Computed values

According to r²SCAN+rVV10 shifted to the HSE06 gap, In2MgBa2As4 (C2/m, monoclinic) has a refractive index at 589 nm at 10° to the c axis of 3.52, a refractive index for 589 nm light polarised parallel to the b-axis of 3.72 and a refractive index at 589 nm in a direction 28° from the a axis of 4.05.

At the r²SCAN+rVV10 level, YSBr (Pmmn, orthorhombic) shows a hull distance of 0.0 meV per atom, a cohesive energy Ec of 5.27 eV atom⁻¹ and a D_calc of 3.82 g/cm^3. In the lab, it shows a density of 3.79 g/cm³ (FeOCl type, X-ray density).

According to r²SCAN+U, GaCrB2O6 (R-3, rhombohedral) (temp. 300 K) has a wavenumber below which vibrational modes carry 50% of the heat current of 118 cm^-1 and a wavenumber below which vibrational modes carry 90% of the heat current of 281 cm^-1.

According to HSE06 hybrid DFT, yttrium trifluoride (YF3) (P63/m, hexagonal) has a theoretical VBM–CBM gap of 10.4 eV.

At the r²SCAN+rVV10 level, the W(111)/1L Bi2Se3 contact (remark: the sheet didn't stay whole) shows a work per unit area to rigidly separate the interface of 4.622 J/m², an interface distance d of 1.688 angstrom, a WF of the contact of 4.265 eV and a ΔE_vac on adding the sheet of 0.767 eV.

At the r²SCAN+rVV10 level, SiH2SeS (P1, triclinic) shows a hull distance of 57 meV per atom, a cohesive energy Ec of 3.38 eV atom⁻¹ and a D_calc of 2.58 g/cm^3.

According to r2SCAN meta-GGA, Y4P2SeS (P2/m, monoclinic) has a free-carrier plasma frequency of 4.58 eV, a root mean square (RMS) electron velocity on the Fermi surface of 7.51 ×10⁵ m/s, a λ × ρ0 of 18.4 ×10⁻¹⁶ Ω m², a lowest Drude plasma frequency of 4.09 eV, a maximum plasma frequency of 4.91 eV and a ρ0λ along the best axis of 16.3 ×10⁻¹⁶ Ω m².

According to HSE06 hybrid DFT, the (100) face of magnesium dimolybdate (MgMo2O7) (P21/c, monoclinic) (terminated by O over O and Mo, from the bulk band edges) has an E_vac − E_CBM of 5.3 eV.

At the r2SCAN meta-GGA level, ZnTb2BaO5 (Pnma, orthorhombic) (remark: 4f levels left out) shows a hull distance of 0.0 meV per atom and a D_calc of 7.94 g/cm^3.

According to HISS, D022 Ni3Nb ([110] axis strained uniaxially by +1%) has a volume of 12 Å3/atom. In the lab, unstrained Ni3Nb (I4/mmm) shows a volume of 12.14 Å³/atom (diffraction).

According to r2SCAN meta-GGA, Y5Se2S5 (C2/m, monoclinic) has a Re εr at 633 nm wavelength of 4.7 and an absorptive part ε2 of the complex permittivity for 633 nm light of 1.0.

At the r²SCAN+U level, CeNiNpO6 (P-31c) shows a formation energy from the elements of -2.9 eV atom⁻¹.